Calculated properties

When AlB2-type LuB2 [P6/mmm] is calculated with DFT (r2SCAN), the density of states within about 0.2 eV of the Fermi level is 0.261 states/eV per atom and the mean Fermi velocity is 7.241 10⁵ m/s.
We ran DFT (PBEsol) on CaCuSb [No. 194] (remark: doubtful) and found that its density of states within about 0.2 eV of the Fermi level is 0.084 states/eV per atom.
We ran DFT (r2SCAN) on the (1 1 0) face of PdNiGe2 [No. 25] (7.3 Å film) (remark: doubtful) and found that its density of states within about 0.2 eV of the Fermi level is 0.427 states/eV per atom.
When Ti2TaNbC4 [No. 123] (on the lattice of Hf2TaNbC4) is calculated with DFT (r2SCAN), the density of states within about 0.2 eV of the Fermi level is 0.317 states/eV per atom.
When PbTe [P-6m2] is calculated with DFT (PBE), the density of states within about 0.2 eV of the Fermi level is 0.255 states/eV per atom and the mean Fermi velocity is 4.548 10⁵ m/s.
When HfMoN2 [P-6m2] is calculated with DFT (PBEsol), the density of states within about 0.2 eV of the Fermi level is 0.609 states/eV per atom, the mean Fermi velocity is 2.925 10⁵ m/s, the shear modulus (Hill average) is 132.7 GPa, the Young's modulus (Hill average) is 348.6 GPa, the elastic constant C11 is 503.3 GPa and the elastic constant C12 is 202.9 GPa.
We ran revTPSS on AlIn2N2P [No. 119] and found that its density of states within about 0.2 eV of the Fermi level is 0.079 states/eV per atom.
When B2 PdAl [Pm-3m] (at 10 GPa) is calculated with rSCAN, the density of states within about 0.2 eV of the Fermi level is 0.289 states/eV per atom and the mean Fermi velocity is 10.60 10⁵ m/s.
We ran DFT (PBEsol) on the (0001) surface of Mg3Sn [P63/mmc] (13.0 Å film) (remark: doubtful) and found that its density of states within about 0.2 eV of the Fermi level is 0.411 states/eV per atom.
When RuCu2Al [F-43m] is calculated with DFT (r2SCAN) (remark: doubtful), the density of states within about 0.2 eV of the Fermi level is 0.343 states/eV per atom.
When TaWMoAl [No. 216] is calculated with DFT-LDA, the density of states within about 0.2 eV of the Fermi level is 1.024 states/eV per atom and the mean Fermi velocity is 3.749 10⁵ m/s.
We ran WC on PtCu2Al [No. 164] and found that its density of states within about 0.2 eV of the Fermi level is 0.417 states/eV per atom and its mean Fermi velocity is 6.069 10⁵ m/s.
When LuTl3 [No. 221] is calculated with DFT (PBEsol) (remark: doubtful), the density of states within about 0.2 eV of the Fermi level is 0.434 states/eV per atom and the mean Fermi velocity is 7.511 10⁵ m/s.
We ran DFT (PBEsol) on C15 ZrMo2 [Fd-3m] and found that its density of states within about 0.2 eV of the Fermi level is 0.545 states/eV per atom, its Drude plasma energy (mean over directions) is 5.120 eV and its resistivity times mean free path, ρλ (mean over directions) is 11.43 10⁻¹⁶ Ω m².
We ran DFT-LDA on Ni3Sn [P63/mmc] (remark: doubtful) and found that its density of states within about 0.2 eV of the Fermi level is 0.538 states/eV per atom.
We ran DFT (r2SCAN) on alpha-titanium [No. 194] and found that its density of states within about 0.2 eV of the Fermi level is 0.902 states/eV per atom, its mean Fermi velocity is 3.017 10⁵ m/s, its Drude plasma energy (mean over directions) is 3.903 eV, its Drude plasma energy (in the basal plane) is 3.837 eV, its Drude plasma energy (along c) is 4.032 eV and its resistivity times mean free path, ρλ (mean over directions) is 12.09 10⁻¹⁶ Ω m². Experiment gives it a plasma energy of 2.52 eV (Drude fit by eye to infrared optical constants).
When ZrTiSiN [No. 160] is calculated with DFT-LDA, the density of states within about 0.2 eV of the Fermi level is 0.521 states/eV per atom and the mean Fermi velocity is 4.815 10⁵ m/s.
When body-centered cubic barium metal is calculated with revPBE, the density of states within about 0.2 eV of the Fermi level is 1.302 states/eV per atom, the mean Fermi velocity is 3.519 10⁵ m/s, the Drude plasma energy (mean over directions) is 2.582 eV and the resistivity times mean free path, ρλ (mean over directions) is 28.73 10⁻¹⁶ Ω m².
We ran DFT (r2SCAN) on Ti2CuAl [No. 139] and found that its density of states within about 0.2 eV of the Fermi level is 1.095 states/eV per atom, its mean Fermi velocity is 3.324 10⁵ m/s, its Drude plasma energy (mean over directions) is 5.114 eV, its Drude plasma energy (in the basal plane) is 5.430 eV, its Drude plasma energy (along c) is 4.416 eV and its resistivity times mean free path, ρλ (mean over directions) is 7.315 10⁻¹⁶ Ω m².
When yttrium monophosphide (YP) [No. 225] is calculated with DFT (PBE), the density of states within about 0.2 eV of the Fermi level is 0.105 states/eV per atom, the Drude plasma energy (mean over directions) is 2.234 eV and the resistivity times mean free path, ρλ (mean over directions) is 65.25 10⁻¹⁶ Ω m².
When an isolated sheet of tantalum(IV) sulfide (TaS2) (two layers, turned 180°, S over a hollow) is calculated with optB86b-vdW, the density of states within about 0.2 eV of the Fermi level is 0.745 states/eV per atom.
We ran DFT (PBE) on MoSiAs [No. 129] (on the lattice of TaSiAs) and found that its density of states within about 0.2 eV of the Fermi level is 0.638 states/eV per atom.
When Rb [Fm-3m] is calculated with DFT (r2SCAN), the density of states within about 0.2 eV of the Fermi level is 0.843 states/eV per atom, the mean Fermi velocity is 8.015 10⁵ m/s, the Drude plasma energy (mean over directions) is 3.823 eV, the resistivity times mean free path, ρλ (mean over directions) is 26.51 10⁻¹⁶ Ω m² and the energy relative to the bcc structure is -1.36 meV/atom. When Rb (Im-3m) is measured, the plasma energy is 3.65 eV (from optical plasma edge, core polarisation neglected).
We ran DFT (PBEsol) on antiperovskite ZnCNi3 and found that its density of states within about 0.2 eV of the Fermi level is 0.818 states/eV per atom, its Drude plasma energy (mean over directions) is 3.601 eV and its resistivity times mean free path, ρλ (mean over directions) is 10.68 10⁻¹⁶ Ω m².